First-principles data

compound, space group, system, method, remark, result, measured
CdCu₂GeTe₃Se, "Cm, #8", hydrogen interstitial (Hᵢ), "r2SCAN+rVV10, against HSE06's band edges", -, "deepest defect energy level (above the VBM or below the CBM, whichever is closer) 0.19 eV; position of the defect's donor level below E_CBM 0.19 eV; acceptor level above the VBM 0.46 eV; H⁺ interstitial formation energy at the valence band edge 1.38 eV", -
LiTaOsPb, F-43m, -, WC, without LO-TO splitting, highest-frequency Γ mode without LO–TO splitting 390 cm⁻¹, -
Cu2MgGeSe4, I-42m, -, r2SCAN + SOC, "The undoped crystal's own electrons and holes change the coefficient by 10 μV/K or more up to 10¹⁸ per cm³ at 600 K and up to 10¹⁹ at 900 K, and the second set's often at heavier doping and lower temperature too. Those values, of which some even have their sign reversed, hang on the gap, and on giving electrons and holes the same relaxation time. r2SCAN usually makes a gap too narrow. HSE06 gives these bands a gap of 1.15 eV", intrinsic carrier concentration at 300 K 1.2e+15 cm^-3; intrinsic carrier concentration at 600 K 3e+17 cm^-3; intrinsic carrier concentration at 900 K 3.1e+18 cm^-3, -
KNa3Np2S6, C2/m, -, r2SCAN, -, NN Np–S separation 2.55 angstrom; NN Na–S separation 2.81 angstrom; NN K–S separation 3.06 angstrom, -
ZnLa₂BaO₅, "I4/mcm, #140", -, r2SCAN, -, mean atomic volume 15.3 Å3/atom, volume = 15.38 Å³/atom (diffraction)
CuBF₄ (cuprous tetrafluoroborate), "P2₁/c, #14", -, r2SCAN shifted to the HSE06 gap, -, photon energy at which the direct absorption coefficient reaches 1 μm⁻¹ 3.49 eV; calculated absorption onset relative to the band gap 0.11 eV; photon energy at which the direct absorption coefficient reaches 10 μm⁻¹ 3.96 eV; 589 nm absorption coefficient due to k-conserving transitions 0.00 per μm; theoretical maximum power conversion efficiency of a 0.5 μm thick solar cell from direct absorption 1.2 %, -
GaPdY, "P6̄m2, #187", -, r2SCAN, -, Y 4d partial density of states at the Fermi level per eV per Y atom 0.58; Pd 4d partial density of states at the Fermi level per eV per Pd atom 0.21; Ga 4s partial density of states at the Fermi level per eV per Ga atom 0.037; Ga 4p partial density of states at the Fermi level per eV per Ga atom 0.74, -
C₁₈H₁₇NO, "P1̄, #2", -, r2SCAN+rVV10, -, mean atomic volume 8.7 Å3/atom, -
In₃Ru₂La₃, "C2/m, #12", -, r2SCAN, -, 450 nm reflectance 47 %; 550 nm reflectance 54 %; 633 nm reflectance 53 %; 650 nm reflectance 53 %, -
ZrAgRbTe₂S, "P2₁/m, #11", -, r2SCAN+rVV10, -, principal EFG component Vzz at the Rb site 2.51 ×10²¹ V/m²; ηQ(Rb) 0.42; magnitude of e²qQ/h at the Rb site 8.11 MHz; highest Rb NQR frequency 4.17 MHz; principal EFG component Vzz at the Ag site -1.03 ×10²¹ V/m²; ηQ(Ag) 0.93, -
LaCaS₂, "P4/mmm, #123", -, r2SCAN, -, real dielectric function ε1(633 nm) 1.0; imaginary part of the dielectric function at 633 nm 1.5, -
full-Heusler TiCo₂Ge(100) surface, -, "outermost layer half a plane of Co, subsurface TiGe", r2SCAN, -, mean of the two principal surface stresses (tension positive) 2.9 N/m, -
AgBi2SnSe4, P2/m, -, r2SCAN+rVV10, -, CIELAB lightness 81; CIELAB a* -1; b* (CIELAB color) -3; chroma C* 3, -
SbO₅P, "C2/c, #15", -, r2SCAN, -, strongest IR peak position 1055 cm⁻¹; intensity of the strongest IR band 1563 km/mol; total integrated IR intensity 5767 km/mol; maximum polar-mode LO frequency ωLO 1201 cm⁻¹, -
WFe₂Ba₃O₉, "P6₃mc, #186", -, r2SCAN+U, -, splitting between the top valence band and the next same-spin band 0.00 eV, -
RbCoRhSe3, P21/m, -, r2SCAN shifted to the HSE06 gap, -, zero-frequency electronic refractive index 2.87; electronic dielectric constant 8.26; real part of the complex refractive index at 589 nm 3.46; long-wavelength birefringence 0.625; optical birefringence at 589 nm 1.113; photon energy at which the direct absorption coefficient reaches 1 μm⁻¹ 1.96 eV, -